Computed values

calcium tantalum oxide (CaTa<sub>4</sub>O<sub>11</sub>) (No. 182) by DFT (r2SCAN) => V<sub>zz</sub> at the Ca nucleus 0.21 ×10²¹ V/m², calcium electric field gradient (EFG) asymmetry parameter 0.00, Ca quadrupolar coupling constant C<sub>Q</sub> (absolute value) 0.208 MHz, highest ν<sub>NQR</sub>(Ca) 0.045 MHz
Mn<sub>6</sub>OF<sub>11</sub> (No. 5) by r2SCAN+U => bandgap pressure coefficient α<sub>P</sub> -3.6 meV/GPa, calculated V(dE_g/dV) 0.37 eV, d ln M/d ln V 0.07, bulk modulus B 102 GPa
tetragonal SnP by DFT (r2SCAN) => real part of the dielectric function at 633 nm 15, ε<sub>2</sub> at 633 nm 12
Nb3Sb (Pm-3n) by PET-MAD-S 1.6 (machine-learned potential) => atomic volume 19 Å3/atom; vs measured: volume = 18.24 Å³/atom (diffraction)